Simulation summary

We ran r2SCAN + SOC on p-type transport in NdBr3 (neodymium(III) bromide) (Cmcm) and found that its absolute Seebeck coefficient S(T = 300 K) at doping level N = 1e+18 cm⁻³ is 512 μV K⁻¹, its absolute Seebeck coefficient S(T = 300 K) at doping level N = 1e+19 cm⁻³ is 316 μV K⁻¹, its absolute Seebeck coefficient S(T = 300 K) at doping level N = 1e+20 cm⁻³ is 141 μV K⁻¹ and its absolute Seebeck coefficient S(T = 300 K) at doping level N = 1e+21 cm⁻³ is 42 μV K⁻¹. We ran r2SCAN+U on NiGeO3 (R-3) and found that its hull distance is 25 meV per atom and its mass per unit volume is 6.18 g/cm^3. When Ca2Zn2As3 (C2/m) is calculated with HSE06 + SOC, the undoped thermopower S at 600 K with relaxation time inversely proportional to the DOS is -141 μV K⁻¹ and the undoped thermopower S at 900 K with relaxation time inversely proportional to the DOS is 27 μV K⁻¹. We ran DFT (r2SCAN) on Ag4Zn3In (Immm) and found that its imaginary part of the interband dielectric function at 0.5 eV is 78, its imaginary part of the interband dielectric function at 0.75 eV is 65, its imaginary part of the interband dielectric function at 1 eV is 26, its imaginary part of the interband dielectric function at 1.25 eV is 24, its imaginary part of the interband dielectric function at 1.5 eV is 25 and its imaginary part of the interband dielectric function at 2 eV is 23. We ran r2SCAN+rVV10 with HSE06 band edges on R-3c Fe2O3(01-12) on Fm-3m ZrO2(110) and found that its valence band discontinuity ΔEv (positive if higher in Fe2O3) is 0.55 eV and its conduction band discontinuity ΔEc (positive if higher in Fe2O3) is -1.00 eV. We ran r2SCAN+rVV10 on a β′-NbRu(101)/cubic CeO2(110) junction and found that its minimum interfacial distance is 2.08 Å and its interface dipole is 1.18 eV. When Cs2SnSe3 (010) (C2/m) is calculated with r2SCAN+rVV10, the surface formation energy is 0.20 J/m2. We ran rev-vdW-DF2 on Rb3Ag3Sb2 (R-3m) and found that its conduction-band effective mass is 0.30 m_e. When CaMg30CrO32 (P4/mmm) is calculated with r2SCAN+U, the saturation magnetization is 0.077 T. We ran DFT (r2SCAN) on HfCoGe (Pnma) and found that its net spin moment is 0.31 μB per atom. When La2Mg3Al (R-3m) is calculated with DFT (r2SCAN), the theoretical energy band gap is 0.00 eV. We ran DFT (r2SCAN) on VSe (vanadium monoselenide) (P63/mmc) (+1.2% biaxial strain parallel to (10-10)) (remark: not the ground state) and found that its mean atomic volume is 19.5 Å3/atom. In the lab, unstrained VSe (P63/mmc) shows a volume of 16.59 Å³/atom (diffraction). We ran r2SCAN+rVV10 with HSE06 band edges on a tetragonal MgF2(110)/cubic CdS(110) stack and found that its valence band discontinuity ΔEv (positive if higher in MgF2) is -4.84 eV and its conduction band discontinuity ΔEc (positive if higher in MgF2) is 2.69 eV. When FePdTeO6 (P42nm) is calculated with PBEsol+U (remark: signs depend on the cell's orientation), the piezoelectric matrix element e15 (stress-charge form) is 0.24 C m⁻², the piezoelectric matrix element e31 (stress-charge form) is 0.40 C m⁻² and the piezoelectric matrix element e33 (stress-charge form) is -0.48 C m⁻². We ran TM on ε-Ti2N (P42/mnm) and found that its theoretical energy band gap is 0.00 eV. When Cu_i in enargite-type Cu3SbS4 (in the growth environment that most promotes this defect) is calculated with r2SCAN with HSE06 band edges (remark: further charges may be stable), the E_form (EF at midgap) is 2.66 eV. We ran DFT (r2SCAN) on CaAuZn (Imm2) and found that its principal EFG component Vzz at the Zn site is 3.31 ×10²¹ V/m², its Zn-site field-gradient asymmetry parameter is 0.19, its Zn quadrupolar coupling constant CQ (absolute value) is 9.75 MHz and its highest zero-field quadrupole resonance frequency of the Zn nuclei is 2.90 MHz. When TlAg2RhBr6 (R-3) is calculated with hybrid DFT (HSE06), the theoretical energy band gap is 2.23 eV. We ran r2SCAN+rVV10 on SnHPO3 (tin(II) phosphite) (Cc) (T = 300 K) and found that its wavenumber below which modes carry 50% of the heat in a polycrystal with 100 nm grains is 43 cm⁻¹ and its wavenumber below which modes carry 90% of the heat in a polycrystal with 100 nm grains is 133 cm⁻¹. We ran r2SCAN+rVV10 on K2NpS4 (I4/mmm) and found that its Np spin moment magnitude (with SOC) is 1.36 Bohr magnetons. When Sc8Cu2In (C2/m) is calculated with DFT (r2SCAN), the number of electrons outside the atoms per formula unit is 0.15. We ran hybrid DFT (HSE06) on Cd2BO3F (R-3c) and found that its theoretical minimum direct band gap is 4.540 eV, its GH is 10.06 GPa, its isotropic Young's modulus in the Voigt–Reuss–Hill (VRH) scheme is 28.77 GPa, its elastic tensor component C11 is 116.7 GPa, its elastic tensor component C12 is 62.95 GPa and its elastic tensor component C13 is 55.83 GPa. We ran DFT-PBEsol on TaWRu3Co3 (P4mm) and found that its minimum optical phonon frequency ω_min at the Γ point (imaginary modes negative) is 123.1 cm⁻¹, its basal-plane ρe-ph at 300 K is 14.21 μΩ cm, its ρph(300 K) along c is 22.90 μΩ cm, its electron-phonon coupling constant λ is 0.331 and its electronic MFP λe (T = 300 K) is 6.531 nm. We ran hybrid DFT (HSE06) on RbMgAlS3 (Cmcm) and found that its theoretical minimum direct energy gap is 4.07 eV and its theoretical Eg (with SOC) is 4.07 eV.